Calculations on Mg4In5Ga (space group #123) with r2SCAN meta-GGA yield an average Bader volume per Mg atom of 8.2 Å3, an average Bader volume per In atom of 34.3 Å3 and an average Bader volume per Ga atom of 20.9 Å3. With r2SCAN meta-GGA, we obtain for HfNb2Si6 (space group #21) a D(E) averaged from about 0.2 eV below to about 0.2 eV above E_F of 0.215 states/eV per atom. With TASK, we obtain for Gd2BiO2 (space group I4/mmm) a D(E) averaged from about 0.4 eV below to about 0.4 eV above E_F of 0.115 states/eV per atom, a spin polarisation of the electronic states near the Fermi level of -1.91 % and a largest on-site spin moment of 6.750 Bohr magnetons. Calculations on NiPdO3 (space group #148) with HSE06 hybrid DFT yield a computed band gap E_g of 2.80 eV. Calculations on cubic CaZrF6 (space group Fm-3m) with DD-r²SCANH yield a computed band gap E_g of 13.70 eV. With r²SCAN+U, we obtain for Li14Cu2Os7Ta9O48 (space group #146) an E_f of -2.30 eV atom⁻¹. With DFT (PBEsol), we obtain for Nd2Co2Al (space group #71) (at 5 gigapascals) (remark: doubtful: the average over energy may be far from the value at the Fermi level itself, and can even change the other way) a D(E) averaged from about 0.2 eV below to about 0.2 eV above E_F of 2.830 states/eV per atom. When Sr2CrO4 (I4/mmm) is measured, a = 3.819, c = 12.505 Å (powder XRD). With r2SCAN meta-GGA, we obtain for alpha-Sr2CrO4 (space group I4/mmm) a theoretical density of 5.336 g/cm^3, a mean nearest-neighbour distance of 2.091 Å, a lattice parameter a of 3.785 Å, a unit-cell parameter c of 12.65 Å and an average distance from the Cr site to its 6 nearest neighbors of 1.923 Å. With r2SCAN meta-GGA, we obtain for Li2Mg2Si4O11 (space group P-1) an energy spacing of the two uppermost valence bands of 0.01 eV. Calculations on a SrSn5Te6(010) slab (space group #12) (6.7 Å thin film) with HSE06 hybrid DFT yield a computed band gap E_g of 0.00 eV. With vdW-DF-cx, we obtain for a neutral cadmium vacancy defect (site 2 of 3) in MgCd3SeTe3 (space group #25) (32-atom supercell, referenced to the pure elements) (remark: doubtful: it includes the strain energy of another functional's geometry) a defect formation energy of 2.65 eV. With r²SCAN+rVV10, we obtain for TlCu2Te2 (space group #139) a compression modulus of 40 GPa. With GFN1-xTB (tight binding), we obtain for Ga2InPAs2 (space group #156) ((0001)-plane biaxial strain: +3%, cell clamped out of plane) an energy relative to the unstrained structure of 17.97 meV per atom and a ⟨σ_∥⟩ (tension positive) of 3.696 GPa. Calculations on Na4W11Si18 (space group #139) with r²SCAN+rVV10 (remark: the magnetic order is undecided) yield a largest local moment of 0.29 Bohr magnetons, a magnetization of 0.03 T, a magnitude of the spin polarisation of the Fermi-level density of states of 9 % and a min(E_non-FM) − E_FM of 0.0 meV per magnetic atom. Calculations on CoSbS (space group #198) with a model fitted to full electron-phonon transport (PBEsol, on bands fitted to HSE06's, with spin-orbit coupling) yield a highest direction-averaged hole power factor (PF), modeled by a fit to full matrix elements of 51 μW/(cm K²). Calculations on Pd4Ag3Au (space group I4/mmm) with r2SCAN meta-GGA yield an ε_1 at 633 nm of -6.3 and an imaginary part of the dielectric constant at a wavelength of 633 nm of 14. With r²SCAN+U, we obtain for CrCmO3 (space group Pnma) a maximum spin moment within an atomic sphere of 6.38 Bohr magnetons, a mean spin splitting ⟨ΔE_s⟩ of the filled bands (topmost 1 eV) of 0.016 eV, a mean spin splitting ⟨ΔE_s⟩ of the empty bands (lowest 1 eV) of 0.012 eV and a total energy of the lowest non-AM ordering minus that of the lowest AM ordering of 2.5 meV per magnetic atom. Calculations on Ca3Pd2Ga3Ge (space group #189) with r2SCAN meta-GGA yield a magnitude of C_Q(Pd) of 216 MHz, a highest pure quadrupole resonance frequency of palladium of 64.8 MHz, a Ga-site V_zz of -5.95 ×10²¹ V/m², an electric field gradient asymmetry η at the gallium nucleus of 0.54, a magnitude of C_Q(Ga) of 24.6 MHz and a highest pure quadrupole resonance frequency of gallium of 12.9 MHz. Calculations on Ca8P5Cl (space group #82) with HSE06 hybrid DFT yield a computed smallest valence-to-conduction band separation at the same k-point of 2.38 eV and a computed band gap including spin-orbit coupling of 2.36 eV. Calculations on Rb2MnBrCl5 (space group I4mm) with r²SCAN+U+rVV10 yield a distance to the convex hull of 21 meV per atom and a theoretical density of 3.34 g/cm^3. Calculations on IrS4 (space group #14) with HSE06 hybrid DFT yield a computed band gap E_g of 0.00 eV. With r2SCAN meta-GGA, we obtain for Rb4ThO4 (space group #12) (temperature: 300 K) a κ_L of 2.5 W/mK, an isotopically pure lattice thermal conductivity of 2.5 W/mK, a lattice contribution to the thermal conductivity with 100 nm grains of 1.9 W/mK, a thermal diffusivity α (lattice only) of 1.5 mm²/s, a volumetric heat capacity at constant volume of 1.65 MJ/(m³ K) and a specific-heat-weighted anharmonic phonon linewidth in percent of frequency of 3.6. With r2SCAN meta-GGA, we obtain for V12Al3Ge (space group Pmmm) a V 3d partial density of states at the Fermi level per eV per V atom of 1.21, an Al 3p partial density of states at the Fermi level per eV per Al atom of 0.29, a Ge 4s partial density of states at the Fermi level per eV per Ge atom of 0.016 and a Ge 4p partial density of states at the Fermi level per eV per Ge atom of 0.15. Calculations on t-Na3SbS4 with rev-vdW-DF2 yield a computed smallest valence-to-conduction band separation at the same k-point of 1.78 eV.